Simulation summary

Calculations on orthorhombic barium chloride with r²SCAN yield a magnetic moment of 0.00 μB per atom.

With an estimate of Ce³⁺'s light (PBEsol ΔSCF and a learned potential's force constants), we obtain for K₃YSi₂O₇ in No. 194 an estimated Stokes shift of Ce³⁺ of 0.22 eV and an estimated width of each of Ce³⁺'s two emission bands at 300 K of 213 meV.

With GGA-PBE, we obtain for PbS₃O₆ in No. 5 a density of 3.52 g/cm³, an energy above competing phases of 74 meV/atom and a cohesive energy of 4.19 eV/atom.

With r²SCAN, we obtain for gold an elastic Debye temperature of 129.6 K. Measurements on it find a Debye temperature of 162 K (0 K, from elastic constants).

Calculations on zinc-blende germanium carbide (+1% isotropic strain within the (001) plane) with GW (G₀W₀@PBE) yield a calculated smallest direct gap of 4.184 eV.

With r²SCAN+rVV10, we obtain for ThSiF₈ in No. 38 a density of 4.80 g/cm³ and a cohesive energy of 5.69 eV/atom.

Calculations on the neutral W vacancy in HfWC in No. 156 (27-atom host supercell, chemical potentials taken from the elemental phases) with GGA-PBEsol yield a formation energy of 4.29 eV.

With r²SCAN+rVV10, we obtain for TlAuI2 in I-42m a bulk modulus of 18 GPa.

With r²SCAN with spin-orbit coupling, we obtain for Li₃MgZn₂Sb₃ in No. 44 a split-off energy of the valence edge in r2SCAN of 0.664 eV, a spin splitting at the valence edge in r2SCAN of 0.000 meV, a Rashba coefficient of the valence edge in r2SCAN of 0.07 eV Å, a share of the valence edge's spins on one axis in r2SCAN of 98 % and a spin splitting at the conduction edge in r2SCAN of 0.000 meV.

With GFN1-xTB (tight binding), we obtain for InGa₅N₆ in No. 156 (-1.5% isotropic strain within the (0001) plane) an energy relative to the unstrained cell of 3.864 meV/atom and a mean in-plane stress, positive in tension of -3.110 GPa.

With r²SCAN, we obtain for Cs₂RbAu₃ in No. 164 a volume of 46.0 Å³ per atom.

Calculations on a two-dimensional structure of Bi₃Se₄ in No. 166 (2-layer stack) with PBE+D3(BJ) yield a cleavage energy of 0.40 J/m².

Calculations on NbRuAgAl in No. 119 with PET-OMat-S (machine-learned potential) yield a lowest optical phonon at the zone centre (negative if imaginary) of 81.92 cm⁻¹.

Calculations on Mn₇ZrO₁₂ in No. 71 with r²SCAN yield a volume of 10.1 Å³ per atom.

Calculations on NaCl-type barium telluride with GGA-PBEsol yield an electron effective mass of 0.35 electron masses.

With vdW-DF3-opt2, we obtain for LuHCl in No. 166 an exfoliation energy of 15.3 meV/Å², a depth of a free layer's highest filled level below the vacuum's of 3.41 eV, a net moment of a free layer of 0 μB per nm², a calculated excess of a free layer's band gap over the crystal's of 0.00 eV and a step in the vacuum level across a free layer of 0.00 eV.